AlB2-type scandium diboride (shear strain of +2.25% between the [11-20] and [1-100] directions) was studied in r²SCAN, where its λ equals 0.321 and its electronic mean free path ℓ at 300 K equals 13.39 nm. BaCd (Pm-3m) was studied in r²SCAN, where its λ equals 0.452 and its electronic mean free path ℓ at 300 K equals 6.390 nm. A15 Nb3Ir was studied in r²SCAN, where its λ equals 0.479 and its electronic mean free path ℓ at 300 K equals 5.425 nm. B2 ZrRu (Pm-3m) was studied in r²SCAN, where its λ equals 0.158 and its electronic mean free path ℓ at 300 K equals 35.27 nm. Within PBEsol, D022 niobium trialuminide (-1% strain applied along the [110] axis) (remark: doubtful) is found to have a λ of 0.066 and an electronic mean free path ℓ at 300 K of 44.19 nm. Within PBEsol, B2 RhAl (Pm-3m) is found to have a λ of 0.117 and an electronic mean free path ℓ at 300 K of 55.99 nm. C54 titanium disilicide (Fddd) (at p = 4 GPa) was studied in PBEsol, where its λ equals 0.258 and its electronic mean free path ℓ at 300 K equals 13.39 nm. As measured, Pt (Fm-3m) at ambient pressure has an electron–phonon coupling constant of 0.6 (empirical, from tunnelling, Tc and specific heat). Within r²SCAN, Pt (platinum) (Fm-3m) (at p = 20 GPa) is found to have a λ of 0.542 and an electronic mean free path ℓ at 300 K of 6.889 nm. Measurements on Cu (Fm-3m) find an electron–phonon coupling constant of 0.08 (femtosecond pump-probe reflectivity). Within PBEsol, Cu (Fm-3m) is found to have a λ of 0.118 and an electronic mean free path ℓ at 300 K of 40.29 nm. gamma-zirconium monohydride (shear strain of +1.5% between the [001] and [100] directions) was studied in PBEsol, where its λ equals 0.382 and its electronic mean free path ℓ at 300 K equals 5.131 nm. Within PBEsol, Ti2MoAl5 (P4/mmm) (remark: doubtful) is found to have a λ of 0.475. In experiments on TaC (Fm-3m), the electron–phonon coupling constant is 0.65 (rock salt, powder, by McMillan's formula, specific heat and Tc with McMillan formula). rock-salt TaC (Fm-3m) was studied in r²SCAN, where its λ equals 0.978 and its electronic mean free path ℓ at 300 K equals 3.632 nm. bcc elemental rubidium was studied in r²SCAN, where its λ equals 0.097 and its electronic mean free path ℓ at 300 K equals 53.64 nm. Within PBEsol, rock-salt hafnium(IV) carbide (Fm-3m) (at p = 16 GPa) is found to have a λ of 0.155 and an electronic mean free path ℓ at 300 K of 29.85 nm. Within PBEsol, YS (yttrium monosulphide) (Fm-3m) (lattice fixed to that of YSe) (remark: doubtful) is found to have a λ of 2.112 and an electronic mean free path ℓ at 300 K of 1.649 nm. ZrMo2 (Fd-3m) (lattice fixed to that of ZrZn2) was studied in r²SCAN, where its λ equals 0.294 and its electronic mean free path ℓ at 300 K equals 10.82 nm.